First-principles data

## Sc4SbN2S (#187), 121Sb Mössbauer parameters
r2SCAN results
δ_IS (Sb, rel. to InSb): -0.27 mm/s
signed quadrupole coupling constant (QCC) of Sb: 12.74 mm/s
antimony electric field gradient (V_zz): -29.0 ×10²¹ V/m²
η of the EFG at Sb: 0.00

## AgZnGa2 (P4/mmm)
r2SCAN results
Ga 4p electron count per atom (filled states): 2.4
occupied Ga 4p band center relative to the Fermi level: -4.16 eV

## BiTlLiCl5 (#15)
r²SCAN+rVV10 results
Tl 6s electron count per atom (filled states): 2.0
centre of gravity of the occupied Tl 6s states with respect to the top of the valence band: -2.64 eV
Tl 6p electron count per atom (filled states): 0.7
Bi 6s electron count per atom (filled states): 2.0
centre of gravity of the occupied Bi 6s states with respect to the top of the valence band: -8.88 eV
Bi 6p electron count per atom (filled states): 1.8

## MgCa2O3 (#164), point defect Co_Mg
r²SCAN with HSE06 band edges results
trap level E_t − E_v (+/2+): 0.77 eV
trap depth E_c − E_t (+/2+): 4.96 eV
trap level E_t − E_v (0/+): 1.63 eV
trap depth E_c − E_t (0/+): 4.10 eV
trap level E_t − E_v (-/0): 3.90 eV
trap depth E_c − E_t (-/0): 1.83 eV

## Rh4Ir5 (#71), (001) surface plane, 17.1-Å-thick slab
r2SCAN results
average nearest-neighbor distance ⟨d_NN⟩: 2.667 angstrom
film thickness measured between the outermost atomic centers: 15.15 angstrom
shortest interatomic contact: 2.626 angstrom

## LiHo3Ge2O8F2 (C2/c), at 300 K
r2SCAN results
lattice thermal conductivity along the a axis within a single 100 nm grain: 2.0 W m⁻¹ K⁻¹
b-axis κ_ph within one 100 nm crystallite: 2.0 W m⁻¹ K⁻¹
lattice thermal conductivity along the c axis within a single 100 nm grain: 2.1 W m⁻¹ K⁻¹

## La2Fe2S5 (Cmc21), (100) surface, ending in La2Fe2S5 over La2Fe2S5
r2SCAN results
calculated electronic band gap of the surface: 0.52 eV

## ScGe2SbTe5 (#156), -1% isotropic strain within the (0001) plane
rev-vdW-DF2 results
strain energy: 1.582 meV per atom
average in-plane stress (tensile positive): -0.848 GPa

## In2Ca3O6 (#139), pressurized to 3 GPa
HSE06 results
optical reflectivity at a wavelength of 589 nm: 9.964 %
n(589 nm): 1.923
extinction coefficient k at 589 nm: 0.000
n(193 nm): 2.313
extinction coefficient k at 193 nm: 0.359

## Fm-3m Au(110) on F-43m BAs(110)
r²SCAN+rVV10 results
remark: this method failed a lab check: work of separation
interface separation energy: 1.60 J m-2

## HfCu4Al8 (I4/mmm)
r2SCAN results
hafnium electric field gradient (V_zz): -4.44 ×10²¹ V/m²
η of the EFG at Hf: 0.00
Hf quadrupolar coupling constant C_Q (absolute value): 362 MHz
frequency of the uppermost Hf NQR line: 77.5 MHz
copper electric field gradient (V_zz): -2.00 ×10²¹ V/m²
η of the EFG at Cu: 0.31

## SrCl2·6H2O (#150), free carriers (electrons)
r²SCAN + SOC results
600 K Seebeck coefficient when doped to 1e+18 carriers per cubic centimeter: -486 μV K⁻¹
600 K Seebeck coefficient when doped to 1e+19 carriers per cubic centimeter: -290 μV K⁻¹
600 K Seebeck coefficient when doped to 1e+20 carriers per cubic centimeter: -118 μV K⁻¹

## Cr6PdS8 (#148)
r2SCAN results
elastic tensor component C15: -0.5 GPa

## AlCu2Rh (#216)
MACE-MPA-0 (machine-learned potential) results
lowest optical phonon frequency at Γ (imaginary shown as negative): 146.0 cm⁻¹

## PtNiO2 (#166)
r²SCAN+U results
saturation magnetic polarisation J_s: 0.28 T
spin polarisation at the Fermi level: 79 %

## HgCu3Ca2Ba2O8 (#123)
r2SCAN results
splitting between the top valence band and the next same-spin band: 0.09 eV

## AgTi2Zr2 (#65)
SOGGA results
calculated band gap: 0.00 eV

## BeZnO2 (#122)
r²SCAN shifted to the HSE06 gap results
direct-transition absorption onset at α = 1 × 10⁴ cm⁻¹: 4.68 eV
calculated absorption threshold measured from the band-gap energy: 0.06 eV
direct-transition absorption onset at α = 10 × 10⁴ cm⁻¹: 5.42 eV
α_direct at λ = 589 nm: 0.00 per μm
ideal PCE at 0.5 μm absorber thickness (direct transitions only): 0.0 %

## K3Np2PuSe6 (C2/m)
r²SCAN+rVV10 results
energy above the convex hull: 0.0 meV per atom
cohesion energy: 4.53 eV/atom
ρ: 6.00 g/cc
DFT+SOC formation energy: -1.780 eV/atom

## AlIr2TiY (#119)
HSE06 results
lowest optical phonon frequency at Γ (imaginary shown as negative): 103.8 cm⁻¹

## IrCuSr2O6 (#87)
r²SCAN with the gap of HSE06, with independent particles results
thin-film extinction coefficient (k) at λ = 193 nm: 1.12
n_film(193 nm): 1.70
thickness giving an optical density (OD) of 3 at a wavelength of 193 nm: 96 nm

## Y2Se2Te (Immm)
HSE06 results
lattice constant a: 4.236 angstrom
unit-cell parameter b: 5.638 angstrom
cell length c: 13.46 angstrom
ρ: 4.787 g/cc
average nearest-neighbor distance ⟨d_NN⟩: 2.890 angstrom
average distance between Se and its 4 nearest neighbours: 2.846 angstrom

## Be2C (#225), at a temperature of 600 K
r2SCAN results
size of cubic forces relative to harmonic forces in per cent for classical thermal motion: 18
% of heat-carrying phonon scattering from 4ph processes: 20
percentage of lattice thermal conductivity from wave-like tunnelling: 2

## chalcopyrite CdGeAs2
r2SCAN results
modulus of rigidity (Hill average): 30.85 GPa
VRH Young's modulus: 79.25 GPa
c11: 92.31 GPa
c12: 45.99 GPa
c13: 48.63 GPa
c33: 81.16 GPa
observed: shear modulus = 29.5 GPa, Young's modulus = 76 GPa, C11 = 94.5 GPa (tetragonal, single crystal, 298 K), C12 = 59.6 GPa (tetragonal, single crystal, 298 K), C13 = 59.6 GPa (single crystal), C33 = 83.4 GPa (chalcopyrite, single crystal, 290 K, ultrasonic wave velocity)

## Sn4ZnMg7 (#215)
PBEsol+D3(BJ) results
lowest optical phonon frequency at Γ (imaginary shown as negative): 40.50 cm⁻¹

## GaIn3Mg4Ba2 (#115)
r2SCAN results
mean Bader atomic volume of barium: 30.7 Å^3
mean Bader atomic volume of magnesium: 10.5 Å^3
mean Bader atomic volume of indium: 49.9 Å^3
mean Bader atomic volume of gallium: 37.7 Å^3

## Al2Pt2Co2TiTa (#25), superlattice period 1 + 1
r2SCAN results
ρ: 11.70 g/cc
average nearest-neighbor distance ⟨d_NN⟩: 2.569 angstrom
lattice constant a: 3.651 angstrom
unit-cell parameter b: 5.545 angstrom
cell length c: 5.546 angstrom
average distance between Ti and its 12 nearest neighbours: 2.712 angstrom

## FeCoPt2 (Cmmm)
r2SCAN results
magnetic moment per atom: 1.52 μ_B/atom

## SnTa4GeC2 (#187)
r2SCAN results
Ge 4s electron count per atom (filled states): 1.4
occupied Ge 4s band center relative to the Fermi level: -9.31 eV
Ge 4p electron count per atom (filled states): 2.9
occupied Ge 4p band center relative to the Fermi level: -3.52 eV
C 2p electron count per atom (filled states): 3.3
occupied C 2p band center relative to the Fermi level: -5.32 eV

## RuSe2 (C2/m)
r²SCAN+rVV10 results
absorption cross section per unit volume of a small sphere in water from 400 to 700 nm: 9.5 μm²/μm³
absorption cross section per unit volume of a small sphere in water from 700 to 1350 nm: 2.9 μm²/μm³

## GaCdSbTe (#160)
r²SCAN+rVV10 and r²SCAN results
effective e_33 along the optimum direction: 0.10 C m⁻²
max. longitudinal piezo coefficient d: 1.9 pC/N
highest shear-mode piezoelectric charge coefficient: 4.0 pC/N
magnitude of the hydrostatic piezoelectric coefficient d_h: 1.2 pC/N
maximum longitudinal g coefficient: 14.4 mV m/N
largest squared thickness coupling factor: 0.1 %

## Ga2InSc3 (#123)
r2SCAN results
NN Sc–Ga separation: 2.91 angstrom
shortest In–In bond length: 3.11 angstrom